In experiments on unstrained GeO2 (P42/mnm), the electronic permittivity is 4.1 (in the basal plane). In experiments on unstrained GeO2 (amorphous), the refractive index is 1.607 (at 589 nm).
Q: What does r2SCAN+D3(BJ)-ATM give for α-cristobalite GeO2 (P41212) (+1% biaxial strain in the (110) plane)?
A: The lowest zone-center optical phonon frequency (negative if imaginary) is 72.84 1/cm, the direction-averaged optical dielectric constant is 2.803 and the orientationally averaged refractive index in the long-wavelength limit is 1.674.

Task: estimate the DFT-r2SCAN result for Pb(SH)2 (Pm).
Answer: calculated energy band gap 1.72 eV

Q: What does DFT-r2SCAN give for Ta3W (Immm)?
A: The volumetric expansion from zero-point vibrations relative to the static lattice is 0.17 % of volume, the equilibrium volume at 300 K is 17.53 Å^3/atom, the density at 300 K is 17.21 g/cm³, the static-lattice bulk modulus is 225 GPa, the inverse compressibility at 0 K is 223 GPa and the inverse compressibility at 300 K is 221 GPa.

Q: What does r2SCAN+U give for RbRa2Fe2F9 (P1)?
A: The electron m* at 7° relative to [1−10] is 8.9 mₑ, the electron m* at 10° relative to [110] is 12 mₑ and the electron effective mass in a direction tilted 12 degrees from the perpendicular to the ab plane is 17 mₑ.

Task: estimate the DFT-r2SCAN result for Sr4Zr3O10 (I4/mmm).
Answer: energy above the convex hull 40 meV/atom, cohesive energy per atom 6.58 eV/atom and mass density 5.19 g/cm³

Q: What does r2SCAN shifted to the HSE06 gap give for LiBi2TaS6 (R3)?
A: The calculated onset energy in excess of the band gap Eg is 0.12 eV, the direct absorption onset at α = 10 μm⁻¹ is 2.16 eV, the α_dir(589 nm) is 5.9 per μm and the ideal solar cell efficiency η (thickness L = 0.5 μm, direct absorption) is 22.3 %.

Task: estimate the PBEsol+SOC result for Ta3CrRu4 (Im-3m).
Answer: average DOS within approximately ±0.2 eV of the Fermi level 0.732 states/eV per atom, maximum spin magnetic moment on a single atom 2.920 μ_B and largest single-atom μ_orb (magnitude) 0.006 μ_B

Q: What does PBEsol+SOC give for Mg2NiAg (P4/mmm)?
A: The average DOS within approximately ±0.2 eV of the Fermi level is 0.464 states/eV per atom.

Task: estimate the r2SCAN+rVV10 result for RbSr2US5 (Immm).
Answer: b-axis hole mass mh,b 42 mₑ

Q: What does DFT-r2SCAN give for La2NiAu3Ge4 (P-4m2)?
A: The maximum ρλ over the transport axes is 25.2 ×10⁻¹⁶ Ω m².

Q: What does DFT-r2SCAN give for TiGeSi (Cmcm)?
A: The EPC constant λ is 0.18, the partial λ of the lowest three phonon branches relative to λ_tot is 18 %, the superconducting critical temperature Tc is 0.00 K, the superconducting critical temperature Tc (anisotropic calculation) is 0.00 K, the Sommerfeld constant γ including the electron-phonon factor (1 + λ) is 2.0 mJ/(K² mol of formula units) and the total DOS at the Fermi level (both spins) is 0.24 per eV per atom.

Q: What does GW (G0W0 from r2SCAN) give for CaYO2(O2) (Cm)?
A: The calculated smallest valence-to-conduction band separation at the same k-point is 2.71 eV, the VBM quasiparticle weight Z is 0.70 and the QP renormalization factor Z_CBM is 0.68.

Task: estimate the DFT-r2SCAN result for Ti5C4N (Immm).
Answer: plasma energy 4.40 eV, root-mean-square Fermi velocity 6.31 ×10⁵ m/s, product of resistivity and mean free path 16.5 ×10⁻¹⁶ Ω m², minimum unscreened plasma frequency 3.89 eV, highest plasma frequency ωp in any direction 4.90 eV and product of resistivity and electron mean free path along the most favourable axis 14.2 ×10⁻¹⁶ Ω m²

Q: What does DFT-HSE06 give for LiBaAlSb2 (I-4m2)?
A: The calculated minimum direct band gap is 0.951 eV.

Task: estimate the DFT-HSE06 result for BaMg(SeO4)2 (R-3).
Answer: optical dielectric constant 2.82, index of refraction 1.68, birefringence Δn 0.044, sub-gap reflectivity R 0.064 and high-frequency polarizability α∞ 14.9 Å³ per formula unit

Q: What does DFT-r2SCAN give for Sb-121 Moessbauer spectrometry of LaMo2SbO9 (C2/c)?
A: The isomer shift at Sb nuclei (InSb standard) is -3.78 mm/s, the quadrupolar coupling constant at the Sb nucleus is 17.63 mm/s, the electric field gradient Vzz at Sb is -40.2 ×10²¹ V/m² and the EFG asymmetry parameter η at the Sb site is 0.06.

Task: estimate the r2SCAN+D3 result for chalcopyrite ZnSnP2 (I-42d).
Answer: rigidity modulus μ of the isotropic aggregate 44.2 GPa, isotropic modulus of elasticity E 111 GPa, isotropic Poisson's ratio 0.258, c11 115 GPa, c12 56.7 GPa and c13 56.9 GPa

Task: estimate the DFT-r2SCAN result for Ti4CoIr3 (I4/mmm).
Answer: magnetic moment 0.00 μ_B/atom

Q: What does r2SCAN + SOC give for W3MoTe8 (P-6m2) (remark: The undoped crystal's own electrons and holes change the coefficient by 10 μV/K or more up to 10¹⁸ per cm³ at 600 K and up to 10¹⁹ at 900 K, and the second set's often at heavier doping and lower temperature too. Those values hang on the gap, and on giving electrons and holes the same relaxation time. r2SCAN usually makes a gap too narrow)?
A: The 600 K intrinsic carrier concentration is 1.2e+17 cm⁻³ and the 900 K intrinsic carrier concentration is 2.6e+18 cm⁻³.

Q: What does r2SCAN + SOC give for holes in the valence band of HfSe2 (R-3m) (remark: The undoped crystal's own electrons and holes change the coefficient by 10 μV/K or more up to 10¹⁸ per cm³ at 600 K and up to 10¹⁹ at 900 K, and the second set's often at heavier doping and lower temperature too. Those values hang on the gap, and on giving electrons and holes the same relaxation time. r2SCAN usually makes a gap too narrow. HSE06 gives these bands a gap of 0.83 eV)?
A: The (PF/τ)_max (300 K, abs(S) ≥ 100 μV/K) is 5.5 ×10¹⁰ W/(m K² s).

Q: What does r2SCAN+rVV10 and r2SCAN give for YInGeS4 (P2_1)?
A: The frequency of the most intense IR-active phonon is 236 1/cm, the intensity of the strongest IR band is 403 km/mol, the total infrared absorption intensity is 2609 km/mol and the wavenumber of the highest-lying longitudinal polar phonon is 425 1/cm.

Q: What does DFT-r2SCAN give for VCu5Al2 (P4/mmm)?
A: The largest on-site spin moment (sphere-integrated) is 1.88 μ_B.

Q: What does HISS give for the LaPdSn2(100) surface (Cmcm) (6.7 Å thick layer)?
A: The average DOS within approximately ±0.2 eV of the Fermi level is 0.613 states/eV per atom.

Q: What does DFT-r2SCAN give for the (20-1) surface of Cr5S8 (C2/m) (ending in half a plane of Cr over 3 S)?
A: The workfunction is 5.14 eV.